DFT-PBE run on rutile-type FeF2 finished: spin contribution to the Fe magnetic moment = 3.32 μB [observed: ordered moment = 4.05 μB (rutile, powder, for Fe, neutron diffraction)]
r2SCAN+D3 run on Fe3Al2Si4 (Cmcm) finished: spin contribution to the Fe magnetic moment = 0.00 μB
DFT-r2SCAN run on α-Fe2O3 finished: spin contribution to the Fe magnetic moment = 3.70 μB [observed: ordered moment = 5 μB (α, corundum, for Fe)]
AM05 run on andradite (Ca3Fe2Si3O12) finished: spin contribution to the Fe magnetic moment = 3.82 μB
revTPSS run on D03 Fe3Ga (Fm-3m) finished: spin contribution to the Fe magnetic moment = 2.40 μB [observed: ordered moment = 1.5 μB (for Fe, 298 K, site A)]
PBE+D3 run on orthoferrite TmFeO3 (remark: 4f moments left out) finished: spin contribution to the Fe magnetic moment = 3.49 μB
revTPSS run on Fe2As (P4/nmm) finished: spin contribution to the Fe magnetic moment = 1.96 μB [observed: ordered moment = 2.05 μB (Cu2Sb type, for Fe, M(II) site)]
optB88-vdW run on kamiokite (Fe2Mo3O8) finished: spin contribution to the Fe magnetic moment = 3.29 μB, spin contribution to the Mo magnetic moment = 0.06 μB [observed: ordered moment = 4.61 μB (hexagonal polar, for Fe, 1.7 K, neutron powder diffraction)]
r2SCAN+U run on BaFe12O19 (P63/mmc) finished: spin contribution to the Fe magnetic moment = 3.96 μB, spin contribution to the O magnetic moment = 0.38 μB [observed: ordered moment = 4.27 μB (single crystal, for Fe, 4 K, single-crystal neutron diffraction)]